DFT-r2SCAN run on Co4NbRu (F-43m, no. 216) finished: wavelength of the dip in reflectivity = 460 nm, reflectivity at the dip wavelength = 54 %
r2SCAN with HSE06 band edges run on Hf3O12Y4 (P-1, no. 2), Y interstitial (remark: further charges may be stable) finished: unpaired electron number in the q = +3 state = 0.00, unpaired electron number in the q = +1 state = 2, unpaired electron number in the q = 0 state = 1
DFT-r2SCAN run on AgC2N3 (Pnma, no. 62), -1% uniaxial strain along [001] finished: volume per atom = 14.7 Å3/atom; vs measured: unstrained AgC2N3 (Pnma): volume = 14.53 Å³/atom (diffraction)
r2SCAN+U run on HfO7Si2V (C2, no. 5) finished: 2p orbital population per O atom (occupied states) = 5.1, occupied O 2p band center relative to the valence band maximum = -5.51 eV
DFT-r2SCAN run on InN4PZn2 (Pmn21, no. 31) finished: constant-volume temperature coefficient of the bandgap at 300 K = -0.34 meV/K, band gap ZPR at fixed lattice parameters = -223 meV, fixed-lattice el-ph ΔEg(300 K) including ZPR = -280 meV
DFT-HSE06 run on Nb5Se8Sr (C2/m, no. 12) finished: calculated E_gap = 0.00 eV
r2SCANh run on H6PrY3 (R-3m, no. 166) finished: density = 4.67 g cm⁻³, formation energy with respect to competing phases = 42 meV per atom
r2SCAN+rVV10 run on amorphous Ge6Te60Se34 (remark: a learned potential made the glass) finished: cv (harmonic, 500 K) = 0.229 J/g·K, cv (harmonic, 600 K) = 0.230 J/g·K
DFT-r2SCAN run on Cr5Se2Te6 (C2/m, no. 12) finished: elastic constant C11 = 51.9 GPa, elastic constant C12 = 29.0 GPa, elastic constant C13 = 30.7 GPa, elastic constant C22 = 86.1 GPa, elastic constant C23 = 27.5 GPa, elastic constant C33 = 84.6 GPa
HLE17 run on Al3Hf2Ti (P63/mmc, no. 194), (10-10)-oriented surface, 4.6 Å film finished: work function φ = 4.43 eV
MACE-MPA-0 (machine-learned potential) run on CNTiV (P4/nmm, no. 129) (remark: without LO-TO splitting) finished: highest phonon wavenumber at q = 0 (without LO–TO splitting) = 629 cm⁻¹
DFT-r2SCAN run on BaO24P6Sn4 (R-3, no. 148) finished: Ba root mean square displacement (1D RMSD) at 0 K = 0.042 angstrom, Sn root mean square displacement (1D RMSD) at 0 K = 0.031 angstrom, P root mean square displacement (1D RMSD) at 0 K = 0.039 angstrom, O root mean square displacement (1D RMSD) at 0 K = 0.060 angstrom